Simulation summary

r²SCAN+rVV10 gives C8H6Br2O4 (space group P21/c) an elastic tensor component C44 of 18.6 GPa, an elastic tensor component C55 of 9.4 GPa, an elastic tensor component C66 of 5.1 GPa, an elastic tensor component C15 of 4.9 GPa, an elastic tensor component C25 of -2.0 GPa and an elastic tensor component C35 of 0.6 GPa.
r2SCAN predicts that La2CuFeO6 (space group C2/m) has a magnetic Curie temperature of 756 K, a mean-field ordering temperature of 973 K, a paramagnetic Curie–Weiss temperature of -438 K, a magnon energy bandwidth of 482 meV, a spin-wave stiffness constant D of 1140 meV Å² and an exchange constant A of 12 pJ/m.
r2SCAN gives PtSn4 (space group Ccce) (remark: metallic, and in good metals electrons carry most of the heat) a bulk-to-shear modulus ratio of 1.94, a longitudinal sound velocity v_L of 3.59 km s⁻¹, a shear-wave speed c_s of 1.98 km s⁻¹, a mean sound velocity v_m of 2.21 km s⁻¹, a Debye temperature T_D of 228 K and a κ_ph,min of 0.51 W m-1 K-1. In experiments on it, the Debye temperature is 210 K (orthorhombic PtSn4-type, single crystal, calorimetric, specific heat).
r2SCAN gives ScAuLiAl (space group F-43m) a V/N of 16.4 Å^3/atom.
r2SCAN predicts that VMo2CoP4 (space group P-3m1) has an EFG tensor eigenvalue V_zz for V of -1.54 ×10²¹ V/m², an EFG asymmetry parameter η at the V site of 0.10, a modulus of the vanadium nuclear quadrupole coupling e²Qq/h of 1.94 MHz, a position of the highest-frequency peak in the vanadium NQR spectrum of 0.415 MHz, an EFG tensor eigenvalue V_zz for Mo of -3.99 ×10²¹ V/m² and an EFG asymmetry parameter η at the Mo site of 0.01.
r2SCAN gives Mg5Zn4Sn (space group P4/mmm) an intensity reflection coefficient at 450 nm of 81 %, an intensity reflection coefficient at 550 nm of 76 %, an intensity reflection coefficient at 633 nm of 81 % and an intensity reflection coefficient at 650 nm of 84 %.
r2SCAN predicts that Sc2Hf3Co2 (space group C2/m) has a modulus of rigidity (G) of 49.3 GPa, a Young's modulus of 127 GPa, a Poisson's ratio σ of 0.29, a density of 9.15 g/cc, a modulus of hydrostatic compression of 98.7 GPa and an elastic anisotropy index Aᵁ of 0.08.
r²SCAN+rVV10 predicts that substitutional Sn on the Ga site (SnGa) in Heusler NbCo2Ga (site fraction 1/8) has a density of states within about 0.4 eV of the Fermi energy of 0.201 states/eV per atom, a spin polarization ratio near the Fermi energy of 85.22 %, a total spin magnetic moment of the cell of 17 μB and a maximum site-projected spin moment of 1.219 μB.
r²SCAN with HSE06 band edges predicts that P on Si's site in 2H-SiC (space group P63mc) (remark: further charges may be stable) has a (0/+) thermodynamic transition level above the valence band edge of 3.12 eV and a (0/+) thermodynamic transition level below the conduction band edge of 0.05 eV. Measurements on SiC (6H, P63mc) find a defect level below the conduction band of 110 meV (for P, donor, quasicubic (k1, k2) sites unresolved, P-implanted and annealed layer, electrical measurements) and a defect level below the conduction band of 70 meV (for P, donor, one of two levels).
r²SCAN+rVV10 gives grumiplucite (Bi2HgS4) (space group C2/m) a magnetic moment of 0.00 μB per atom.
r2SCAN gives Mo3B (space group Cmcm) a ρ × λ (worst axis) of 14.3 ×10⁻¹⁶ Ω m².
LDA predicts that Sc2Co3Ga (space group R-3m) (at 10 GPa) has a density of states within about 0.2 eV of the Fermi energy of 1.049 states/eV per atom.
r2SCAN predicts that Sc4Ni2PdAu (space group R-3m) has an electronic DOS at the Fermi energy of 0.62 per eV per atom.
r²SCAN+U gives FePdPt2O6 (space group Cmmm) (300 K) a cubic-to-harmonic force ratio in percent at classical thermal displacements of 12, a percentage of the inverse lifetime of heat-carrying phonons due to four-phonon collisions of 6 and a percent of lattice heat conduction due to interband phonon tunneling of 0.00.
r²SCAN+D3(BJ)-ATM gives the Sr5O4(001) surface (space group I4/m) (film thickness 10.4 Å) an E_vac − E_CBM of 1.83 eV.
r²SCAN+rVV10 gives RbPdHBr6 (space group P-1) a per-atom electron population of the occupied Br(4p) states of 5.3 and a mean energy of the filled bromine 4p states measured from the valence band edge of -1.94 eV.
r²SCAN+rVV10 predicts that RbScGeCl6 (space group P312) has a computed E_g of 3.40 eV.
HSE06 gives LaAu5 (space group F-43m) a lowest optical phonon frequency at Γ (imaginary shown as negative) of 39.19 cm-1.
r2SCAN predicts that FeAm4OS6 (space group P6_3mc) has a per-atom electron population of the occupied O(2p) states of 4.6, an oxygen 2p band centre (filled states only, Fermi level at zero) of -4.50 eV, a per-atom electron population of the occupied S(3p) states of 4.5 and a sulfur 3p band centre (filled states only, Fermi level at zero) of -2.93 eV.
r2SCAN predicts that Mg2AuGa3 (space group Pmm2) has a computed E_g of 0.00 eV.
r2SCAN gives Cu2CdGeSe2S2 (space group C2) an EFG tensor eigenvalue V_zz for Cu of -1.69 ×10²¹ V/m², an EFG asymmetry parameter η at the Cu site of 0.61, a modulus of the copper nuclear quadrupole coupling e²Qq/h of 9.02 MHz, a position of the highest-frequency peak in the copper NQR spectrum of 4.78 MHz, an EFG tensor eigenvalue V_zz for Cd of 4.80 ×10²¹ V/m² and an EFG asymmetry parameter η at the Cd site of 0.03.
r2SCAN gives La3Se2S (space group Immm) a density of 6.125 g/cc, an average nearest-neighbor distance of 2.977 Å, a cell parameter a of 4.258 Å, a cell length b of 6.034 Å, a c-axis lattice parameter of 12.81 Å and an average nearest-neighbor distance at the 6-coordinate La site of 3.017 Å.
Boltzmann equation in the hybrid HSE06 gives spinel ZnCo2S4 (temperature: 300) an average lattice thermal conductivity at room temperature from the Boltzmann transport equation (HSE06) of 30.76 W m-1 K-1, a lowest principal lattice thermal conductivity (LTC) at room temperature from an HSE06 phonon BTE calculation of 30.76 W m-1 K-1, a max/min LTC anisotropy at room temperature (DFT-HSE06 + BTE) of 1.00, a mean ratio of phonon linewidth to phonon frequency at room temperature from the Boltzmann equation with HSE06 force constants of 0.46 % and a proportion of lattice thermal conductivity due to interband phonon tunnelling at room temperature (Boltzmann transport, HSE06) of 1.09 %.
r²SCAN+rVV10 predicts that C18H22CoN4O16 (space group P-1) has a spin splitting between the valence band edges of 0.73 eV and an energy separation between the spin-up and spin-down conduction band minima of 0.00 eV.